First-principles data

Calculations on hole carriers in ABW-type AlRbSiO4 with r2SCAN+SOC yield a 300 K Seebeck coefficient when doped to 1e+18 carriers per cubic centimeter of 698 μV K⁻¹, a 300 K Seebeck coefficient when doped to 1e+19 carriers per cubic centimeter of 500 μV K⁻¹, a 300 K Seebeck coefficient when doped to 1e+20 carriers per cubic centimeter of 304 μV K⁻¹ and a 300 K Seebeck coefficient when doped to 1e+21 carriers per cubic centimeter of 130 μV K⁻¹.
With HSE12s, we obtain for cubic HgKF3 (Pm-3m) a theoretical minimum direct band gap of 5.901 eV, an arithmetic mean of the Voigt and Reuss shear moduli of 15.12 GPa, an E_Hill of 41.82 GPa, a C11 of 100.3 GPa, a C12 of 39.35 GPa and a C44 of 9.06 GPa.
With r2SCAN+U+rVV10, we obtain for rhombohedral In3MnTl3I8 (R-3m) an E above hull of 67 meV atom⁻¹, a crystallographic density Dx of 5.22 g/cc and a DFT+SOC formation energy of -0.562 eV per atom.
Calculations on La4ZnGa3 (I4/mmm) with r2SCAN meta-GGA yield an electric field gradient (EFG) Vzz at lanthanum nuclei of 2.42 ×10²¹ V/m², an asymmetry parameter η of the La EFG tensor of 0.22, an absolute value of eQV_zz/h at the lanthanum nucleus of 12.0 MHz, a highest ν_NQR(La) of 2.57 MHz, an electric field gradient (EFG) Vzz at zinc nuclei of 0.16 ×10²¹ V/m² and an asymmetry parameter η of the Zn EFG tensor of 0.00.
Calculations on orthorhombic Zn8Au2Zr (Immm) with r2SCAN meta-GGA yield a Zr 4d electron count per atom (filled states) of 4.0, a zirconium 4d band centre (filled states only, Fermi level at zero) of -2.19 eV, an Au 5d electron count per atom (filled states) of 9.7, a gold 5d band centre (filled states only, Fermi level at zero) of -5.17 eV, a Zn 3d electron count per atom (filled states) of 10 and a zinc 3d band centre (filled states only, Fermi level at zero) of -7.78 eV.
With DFT (PBEsol), we obtain for Ag4Zn2Al (I4/mmm) a C33 of 112.2 GPa, a C44 of 50.42 GPa, a Poisson's ratio νH in the Hill approximation of 0.362, a polycrystalline longitudinal sound velocity of 4.138 km s⁻¹, a transverse acoustic velocity vT in polycrystalline form of 1.925 km s⁻¹ and a Debye temperature from elastic wave velocities of 251.8 K.
With r2SCAN meta-GGA, we obtain for monoclinic HfPa8S17 (C2/m) an average QTAIM charge of Pa of 2.21 e, an average QTAIM charge of Hf of 2.17 e and an average QTAIM charge of S of -1.17 e.
With HSE06 hybrid DFT, we obtain for cubic RbClO4 a high-frequency relative permittivity of 2.04, a refractive index of 1.43, a birefringence δ of 0.000, a normal-incidence reflectance below the band gap of 0.031 and an optical polarizability of 6.77 Å³ per formula unit. Measurements on RbClO4 (Pnma) find a refractive index of 1.4701 (at 589 nm).
With r2SCAN meta-GGA, we obtain for rhombohedral Fe9Ta2Sc (R-3m) an absolute value of eQV_zz/h at the tantalum nucleus of 517 MHz and a highest ν_NQR(Ta) of 111 MHz.
Calculations on RbAmO2 (P63/mmc) with r2SCAN meta-GGA yield a net magnetic moment μ of 1.50 Bohr magnetons per atom.
With r2SCAN with HSE06 band edges, we obtain for Mg_La in double perovskite TiZnLa2O6 (growth conditions most conducive to defect formation) a formation energy ΔEf with the Fermi level at the center of the bandgap of 1.25 eV.
Calculations on Cm(OH)2F (P21/m) with r2SCAN meta-GGA yield a valence-band separation Ev1 − Ev2 within the VBM spin channel of 0.04 eV.
With r2SCAN meta-GGA, we obtain for tetragonal SnPd9Sb2 (P4/mmm) a bandgap calculated with spin–orbit coupling (SOC) of 0.00 eV.
Calculations on tetragonal ordered Sc0.25In0.25Ga0.5N (I-4) with r2SCAN meta-GGA yield a low-frequency dielectric constant of 11.3.
With r2SCAN meta-GGA, we obtain for cubic PdRhTiMg (F-43m) an imaginary part of the interband dielectric function at 0.5 eV of 76, an imaginary part of the interband dielectric function at 0.75 eV of 42, an imaginary part of the interband dielectric function at 1 eV of 19, an imaginary part of the interband dielectric function at 1.25 eV of 20, an imaginary part of the interband dielectric function at 1.5 eV of 18 and an imaginary part of the interband dielectric function at 2 eV of 16.
With DSH, we obtain for rhombohedral TaBiBa2O6 (R-3) (at 20 GPa) a theoretical minimum direct band gap of 3.812 eV. As measured, TaBiBa2O6 (R-3) has a band gap of 3.2 eV (film, 40 nm, optical absorption).